Simulation summary

With r²SCAN+D3(BJ)-ATM, we obtain for SnCa3Sr3S8 (No. 166) a volume of 25.9 Å³/atom.

Calculations on Sc3TiO6 (P-1) with r²SCAN+U yield a volume of 11.7 Å³/atom.

When SnAuCa (Pnma) is measured, the volume is 23.54 Å³/atom (diffraction). With r2SCAN, we obtain for SnAuCa (No. 44) a volume of 24.0 Å³/atom.

Calculations on Ga2In2BAs5 (No. 8) (-2% [100] uniaxial strain) with HSE06 yield a volume of 22.4 Å³/atom.

With PET-OMat-S+D3(BJ) (machine-learned potential), we obtain for GaSCl (P21/m) a volume of 24.1 Å³/atom.

Calculations on NiCaSr3 (No. 11) with r2SCAN yield a volume of 43.5 Å³/atom.

Calculations on GaTi4SiN2 (No. 187) with PBEsol yield a volume of 12.4 Å³/atom.

With HSE06, we obtain for magnesium gallium selenide (MgGa2Se4) (No. 160) a volume of 22.7 Å³/atom.

Calculations on antimony selenobromide (SbSeBr) (No. 186) with HSE06+D3 yield a volume of 30.3 Å³/atom.

With r2SCAN, we obtain for Zn4PtLa5 (No. 123) a volume of 26.1 Å³/atom.

Calculations on TaThLaN4 (No. 107) with r2SCAN yield a volume of 14.7 Å³/atom.

With MACE-MPA-0 (machine-learned potential), we obtain for Ni2PtSi (No. 140) a volume of 12.2 Å³/atom.

Calculations on Ga2RuSc8 (No. 12) with r2SCAN yield a volume of 21.1 Å³/atom.

Experiment gives PdTa2S6 (C2/m) a volume of 19.25 Å³/atom (diffraction). Calculations on PdTa2S6 (No. 12) with r²SCAN+D3(BJ) yield a volume of 19.4 Å³/atom.

Calculations on CoTi5 (No. 65) with PBEsol yield a volume of 15.2 Å³/atom.

Calculations on Al2SeS (No. 67) (superlattice with a 2 + 2 repeat) with HSE06 yield a volume of 18.6 Å³/atom.

With MACE-MPA-0 (machine-learned potential), we obtain for NiFe7 (No. 47) (-1.5% (001) biaxial strain) a volume of 11.6 Å³/atom.

With r2SCAN, we obtain for a random substitutional alloy of Y3Ru0.25Rh0.75 (No. 62) a volume of 27.2 Å³/atom.

Calculations on Pd6NiMo2 (No. 69) with r2SCAN yield a volume of 14.5 Å³/atom.

Calculations on Sr3Pt2In2 (Pbcm) with r2SCAN yield a volume of 27.9 Å³/atom.

Calculations on V4Mn2Na6O15 (No. 13) with r²SCAN+U yield a volume of 12.8 Å³/atom.

Calculations on In4Rb2IClBr4 (No. 65) with PET-MAD-S 1.6 (machine-learned potential) yield a volume of 38.7 Å³/atom.

With r2SCAN, we obtain for Al2NP (No. 160) a volume of 15.1 Å³/atom.

With optB86b-vdW, we obtain for silicon monotelluride (SiTe) (No. 36) a volume of 28.2 Å³/atom.

With HSE06, we obtain for tetragonal perovskite SnTiO3 (No. 99) a volume of 13.5 Å³/atom.

With PET-OMat-S (machine-learned potential), we obtain for Au4AgBa2Sb3 (No. 115) a volume of 26.7 Å³/atom.

With PBEsol, we obtain for GaAlIr2Fe2Ti2 (No. 115) a volume of 13.0 Å³/atom.

With r2SCAN, we obtain for Rh2ZrY2 (No. 71) a volume of 22.1 Å³/atom.

With r²SCAN+rVV10, we obtain for LaAsSe (No. 64) a volume of 25.4 Å³/atom.

With r2SCAN, we obtain for Ga2RhLaSi (No. 44) a volume of 18.6 Å³/atom.

With r2SCAN, we obtain for Al5Rh2 (No. 194) a volume of 15.1 Å³/atom.

When Re (P63/mmc) is measured, the volume is 14.71 Å³/atom (diffraction). With r2SCAN, we obtain for Re (Im-3m) a volume of 14.8 Å³/atom.